compound, source, NMR chemical shift [ppm]
"NaF (Fm-3m, relative to CFCl₃, by magic-angle-spinning NMR, for F)", experimental, -224.2
"CaO (Fm-3m, relative to liquid water, for O)", experimental, 294
"P (Cmce, relative to 85% H₃PO₄, at 20 °C, by magic-angle-spinning NMR, on a physical mixture with PMMA, for P)", experimental, 18.5